First-principles data

[HSE06 hybrid DFT] wolframite-type GaTaO4 (space group P2/c), +1.2% biaxial strain in the (001) plane: lattice parameter a = 4.651 Å, unit cell dimension b = 5.639 Å, cell length c = 4.916 Å, density ρ = 8.105 g/cc, mean nearest-neighbour distance = 1.933 Å, minimum distance from Ta to its nearest neighbors = 1.902 Å [expt.: GaTaO4 (P2/c): a = 4.594, b = 5.572, c = 4.968 Å (powder XRD, on the paper's own axes)]
[r²SCAN + SOC] Rb2Cr2O7 (space group No. 2): spin splitting of the valence band = 0.00 meV, valence-band spin-splitting coefficient α = 0.00 eV Å, conduction-band spin splitting Δc = 0.00 meV, conduction band spin splitting parameter αc = 0.00 eV Å
[r²SCAN+rVV10] Hf–Y–Zr–O–N glass (26.4 at.% Hf, 7.5 at.% Y, 5.5 at.% Zr, 32.2 at.% O and 28.5 at.% N) (remark: a learned potential made the glass): density ρ = 8.415 g/cc, elastic modulus = 151.727 GPa, average cation coordination = 5.862, average bond length = 2.173 Å, energy of formation ΔEf = -2.763 eV atom⁻¹
[HSE06, intrinsic part, bands filled at 300 K] mitrofanovite Pt3Te4: intrinsic spin Hall conductivity calculated with HSE06 = 117 ħ/e S/cm, σSH (HSE06, spin ∥ spin current) = 109 ħ/e S/cm